{"formula": "ordered HfS0.5Se1.5", "sg": "P3m1", "case": "(0001) biaxial strain, ε = -2%", "xc": "HSE06", "theoretical E_gap [eV]": 0.9, "experimental value": "unstrained HfS0.5Se1.5 (alloy, P-3m1): band gap = 1.35 eV (300 K, optical absorption edge)"}
{"formula": "Ag3Pb2Cl7 (silver lead chloride)", "sg": "Cm", "xc": "r2SCAN+rVV10", "E_form [eV/atom]": -1.1}
{"formula": "MoNi2 intermetallic", "sg": "Fd-3m", "xc": "PET-OMat-S (machine-learned potential)", "remark": "without LO-TO splitting", "highest-frequency Γ mode without LO–TO splitting [1/cm]": 426}
{"formula": "Ca12MgZn6", "sg": "Im-3", "xc": "r2SCAN", "CIE 1976 lightness": 89, "colour parameter a*": -2, "b*": 6, "chroma in the CIE L*a*b* colour space": 7}
{"formula": "CaCrO12P3Ti", "sg": "R3c", "xc": "r2SCAN+U", "remark": "without LO-TO splitting", "highest-frequency Γ mode without LO–TO splitting [1/cm]": 1240}
{"formula": "ordered Ga0.25Al0.75N", "sg": "Cm", "xc": "r2SCAN", "pressure derivative of the band gap [meV/GPa]": 39.6, "theoretical hydrostatic deformation potential of the gap (dE_g/dlnV) [eV]": -8.23, "theoretical direct-gap volume deformation potential a_V [eV]": -8.23, "bulk modulus (K) [GPa]": 208}
{"formula": "ordered Sr0.5Ca0.5CuO2", "sg": "I4/mmm", "xc": "r2SCAN+U", "principal component of the electric field gradient at the strontium site [×10²¹ V/m²]": -5.03, "EFG asymmetry parameter η at the Sr site": 0.00, "modulus of the strontium nuclear quadrupole coupling e²Qq/h [MHz]": 37.1, "frequency of the uppermost Sr NQR line [MHz]": 6.19, "principal component of the electric field gradient at the calcium site [×10²¹ V/m²]": -1.51, "EFG asymmetry parameter η at the Ca site": 0.00}
{"formula": "NiAu2Zn", "sg": "P4/mmm", "xc": "r2SCAN", "theoretical E_gap [eV]": 0.0}